Calculated properties

r²SCAN+U run on actinium zinc cobalt oxide (Ac2ZnCoO6) in Fm-3m, cubic finished: largest magnetic moment from the spin density integrated over an atomic sphere = 1.09 Bohr magnetons
r2SCAN meta-GGA run on La5Sc4Si4 in I4/m finished: largest magnetic moment from the spin density integrated over an atomic sphere = 0.23 Bohr magnetons
r2SCAN meta-GGA run on VAu4 intermetallic in I4/m, tetragonal finished: largest magnetic moment from the spin density integrated over an atomic sphere = 2.39 Bohr magnetons [experiment: ordered moment 1 μB (for V, pulsed-field magnetization)]
r2SCAN meta-GGA run on potassium rhodium fluoride (K2RhF6) in P-3m1, trigonal finished: largest magnetic moment from the spin density integrated over an atomic sphere = 0.59 Bohr magnetons